DFT results

Q: What does HSE06 give for MgMnGeO4 (Imma, No. 74)?
A: The magnitude of the largest Mn magnetic moment within atomic spheres is 4.18 Bohr magnetons.

Q: What does r2SCAN+rVV10 give for ZrSeS (P21/m)?
A: The theoretical monolayer bandgap E_g is 1.06 eV and the theoretical monolayer direct band gap is 1.12 eV.

Q: What does r2SCAN+rVV10 give for AlAsO4 (I-4, No. 82)?
A: The bulk modulus is 23 GPa.
In the lab, AlAsO4 (low-quartz type, P3121) shows a bulk modulus of 36 GPa (single crystal, single-crystal X-ray diffraction in diamond-anvil cell).

Q: What does r²SCAN give for Ni15Cu4Ge (P4/mmm, No. 123)?
A: The magnetic polarization J is 0.41 T and the spin polarization at the Fermi level is -54 %.